When SnHfN2 in Ima2, orthorhombic is calculated with optB88-vdW, the average volume per atom is 17.4 Å^3/atom.
We ran PBE on K2Sb2TiS6 in P-3, trigonal and found that its calculated band gap is 0.82 eV.
We ran r2SCAN on MgPd9TlPb in I4mm, tetragonal and found that its magnetization M is 0.00 μ_B/atom.
We ran r2SCAN on Co7Se8 in P-3m1, trigonal and found that its heat of formation is -0.24 eV/atom.
We ran PBEsol on Se-site P (PSe) (6-fold site) in Ba2Bi2O2Se3 in C2/m, monoclinic (substituted fraction x = 1/9) and found that its a-axis length is 13.92 Å, its unit-cell parameter b is 4.143 Å, its lattice parameter c is 9.746 Å, its doped-site bond distance d_avg, averaged over the 2 nearest neighbours is 2.722 Å and its volume change per atom is -0.942 %.
We ran r2SCAN on KAu2 in Fd-3m, cubic and found that its shear modulus is 19 GPa and its Young's modulus E is 53 GPa.
We ran PET-OMAD-S (machine-learned potential) on BaMg2Sb2 in P-3m1, trigonal and found that its Hill-averaged shear modulus GH is 23.49 GPa, its E_VRH is 58.18 GPa, its C11 is 68.53 GPa, its C12 is 21.26 GPa, its C13 is 23.08 GPa and its C33 is 61.92 GPa.
We ran PBEsol on LaAl3C3 in P63/mmc, hexagonal (-1.2% isotropic strain within the (0001) plane) and found that its a-axis length is 3.431 Å, its lattice parameter c is 17.93 Å, its theoretical density is 4.649 g/cm³, its nearest-neighbor distance averaged over all atoms is 2.120 Å, its shortest C–X distance (X in the first shell) is 1.981 Å and its distance from C to its farthest first-shell neighbor is 2.094 Å.
When Pr2NiCoO6 in R-3, rhombohedral is calculated with r2SCAN, the bulk modulus K is 189 GPa.
We ran r2SCAN on LuB in Fm-3m (no spin) and found that its theoretical density is 9.06 g/cm³, its E_coh is 5.07 eV/atom and its density of states at the Fermi energy is 1.44 per eV per atom.
We ran HSE06 on MgZn2O3 in I4/mmm (-1.5% uniaxial strain along [001]) and found that its calculated band gap is 3.43 eV. As measured, MgZn2O3 (alloy, P63mc) has a band gap of 3.99 eV (film, optical transmission).
When CaSbS2Br in Pnma, orthorhombic is calculated with r2SCAN+rVV10, the theoretical density is 4.03 g/cm³, the energy above the convex hull of competing phases is 21 meV/atom and the E_coh is 3.85 eV/atom.
We ran r2SCAN on SrAuF in P4/nmm and found that its theoretical density is 8.09 g/cm³, its energy above the convex hull of competing phases is 91 meV/atom and its E_coh is 4.46 eV/atom.
We ran HSE06 on SrOsO5 in P21/c, monoclinic and found that its calculated band gap is 2.65 eV.
When AcAg in Pm-3m, cubic is calculated with r2SCAN, the average volume per atom is 30.9 Å^3/atom.
We ran r2SCAN+D4 on AgBiSeS in Pmn21, orthorhombic and found that its magnetization M is 0.00 μ_B/atom.
When ZnSeO4·H2O in C2/c is calculated with r2SCAN+rVV10, the average volume per atom is 10.5 Å^3/atom.
When LaYSe2 in R-3m is calculated with r2SCAN, the theoretical density is 6.14 g/cm³, the energy above the convex hull of competing phases is -6 meV/atom, the E_coh is 5.41 eV/atom and the density of states at the Fermi energy is 0.53 per eV per atom.
When CsLuTe2 in I4/mcm is calculated with r2SCAN+rVV10, the theoretical density is 5.71 g/cm³, the energy above the convex hull of competing phases is 173 meV/atom and the E_coh is 4.00 eV/atom.
When TiSiC2 in P3m1, trigonal (under uniaxial strain of +1.5% in the [11-20] direction) is calculated with LDA, the E(ε) − E(0) is 1.915 meV/atom and the σ (uniaxial, tension positive) is 3.568 GPa.
We ran LDA on TiSi2 in I4/mmm, tetragonal and found that its calculated band gap is 0.00 eV. Experiment gives TiSi2 (face-centred orthorhombic, Fddd) a band gap of 0 eV (a metal, no gap).
When Cs2Y2W3O13 in C2/c, monoclinic is calculated with r2SCAN, the theoretical density is 4.70 g/cm³, the energy above the convex hull of competing phases is 100 meV/atom and the E_coh is 6.24 eV/atom.
When a neutral Hf vacancy (VHf) (5-fold site) in Hf4CN2 in I4/mmm, tetragonal (supercell of 35 atoms) is calculated with LDA, the DOS within ~0.4 eV of EF is 0.397 states/eV per atom.
When Zr2Te3Cl4 in Cm is calculated with r2SCAN+rVV10, the E_exf is 16.8 meV/Å^2.